compound; space group; case; theory; result; experiment
PbSnTe2; R3m, No. 160; calculated at 300 K; r2SCAN+rVV10; "lattice thermal conductivity κL 0.94 W/mK; isotopically pure κph 0.94 W/mK; lattice contribution to the thermal conductivity with 100 nm grains 0.76 W/mK; phonon thermal diffusivity Dph 0.78 mm²/s; constant-volume heat capacity 1.20 MJ/(m³ K); heat-capacity-weighted anharmonic phonon linewidth as a percentage of frequency 2.7"; Pb0.5Sn0.5Te (alloy, Fm-3m): thermal conductivity = 0.77 W/(m K) (295 K, less the electrons' part)
LiMg2SbP; Cmcm, No. 63; (112) face; LDA; E_vac − EF 4.10 eV; -